First-principles data

1. GaCu₃S₄ in I-42m: r2SCAN, from the optical spectrum plasma energy of the free electrons 3.59 eV
2. HfTiCO in P4/mmm, lattice fixed to that of TiHfCN: DFT (LDA) density of states within about 0.2 eV of the Fermi level 0.386 states/eV per atom, mean Fermi velocity 6.333 10⁵ m/s
3. Ti2RuOs4Ge3 in R-3m: DFT-r2SCAN formation energy -0.37 eV/atom
4. TaHfC₂ in P-6m2: DFT-r2SCAN density of states within about 0.2 eV of the Fermi level 0.262 states/eV per atom, mean Fermi velocity 6.574 10⁵ m/s
5. LuCuS2 in P3m1: DFT-PBEsol density 6.690 g/cm³, mean distance to the nearest neighbour 2.362 Å, lattice constant a 3.803 Å, lattice constant c 5.997 Å, mean distance from the Lu site to its 6 nearest neighbours 2.666 Å
6. Al₁₂Sr₈O₂₁Te₂ in Cm: DFT-r2SCAN volume 18.5 Å³/atom
7. matlockite-type SrFI: DFT-PBEsol volume 26.1 Å³/atom
8. InHgNa in P6₃/mmc: DFT-r2SCAN density 7.63 g/cm³, energy above competing phases 0 meV/atom, cohesive energy 1.56 eV/atom, states at Fermi level 0.31 per eV per atom
9. SnPd₂U in I4/mmm: DFT-r2SCAN magnetic moment 0.00 μB/atom
10. Ba2TaO3N in Pnma: DFT-r2SCAN formation energy -2.65 eV/atom
11. fluorite-type HgF₂: DFT-PBEsol hole mass (harmonic mean over directions) 2.461 m_e
12. GaLaTe₃ in P3m1, two-dimensional (2D) nanosheet, 1-layer-thick film: PET-MAD-S 1.6+D3(BJ) (machine-learned potential) cleavage energy 0.37 J/m2
13. alpha-Ti in P63/mmc, at 10 GPa: GFN1-xTB (tight binding) volume 17.2 Å³/atom [measured: Ti (P63/mmc) at ambient pressure: volume 17.66 Å³/atom (diffraction)]
14. GeBi₂SeTe₃, two-dimensional (2D) nanosheet: r2SCAN+rVV10 (remark: doubtful) ionization potential 4.92 eV
15. Ba8Mn13Ge3O40 in P2/m: r2SCAN+U (remark: the magnetic order is undecided) largest atomic moment 2.70 μB
16. Al₂GaBN₄ in I-42m: HSE06@PBE calculated band gap 4.35 eV
17. Pd₂La in P6/mmm, lattice fixed to that of LaCu₂: DFT-r2SCAN density of states within about 0.2 eV of the Fermi level 0.634 states/eV per atom, mean Fermi velocity 4.098 10⁵ m/s, Drude plasma energy (mean over directions) 3.991 eV, Drude plasma energy (in the basal plane) 4.048 eV, Drude plasma energy (along c) 3.875 eV, resistivity times mean free path, ρλ (mean over directions) 14.13 10⁻¹⁶ Ω m²
18. ReTaTh₂N₆ in P2₁/c: DFT-r2SCAN density 12.04 g/cm³, energy above competing phases 11 meV/atom, cohesive energy 6.97 eV/atom, states at Fermi level 0.33 per eV per atom
19. Ba₂SrP₂O₈ in R3m: DFT-HSE06 calculated least direct gap 7.33 eV
20. K6CaTeSe3 in P63mc: r2SCAN+rVV10 magnetic moment 0.00 μB/atom
21. BiPd₈Gd in P4/m: DFT-r2SCAN formation energy -0.42 eV/atom
22. GaInSe₂ in R3m, two-dimensional (2D) nanosheet, 1-layer-thick film: MACE-MPA-0+D3(BJ) (machine-learned potential) cleavage energy 0.32 J/m2
23. Li2CuF5 in C2/c: DFT-r2SCAN density 3.40 g/cm³, cohesive energy 3.84 eV/atom
24. Hf₃Sn₄GeN₈ in Pm, -0.5% biaxial strain parallel to (100): DFT-PBE hole mass (harmonic mean over directions) 0.584 m_e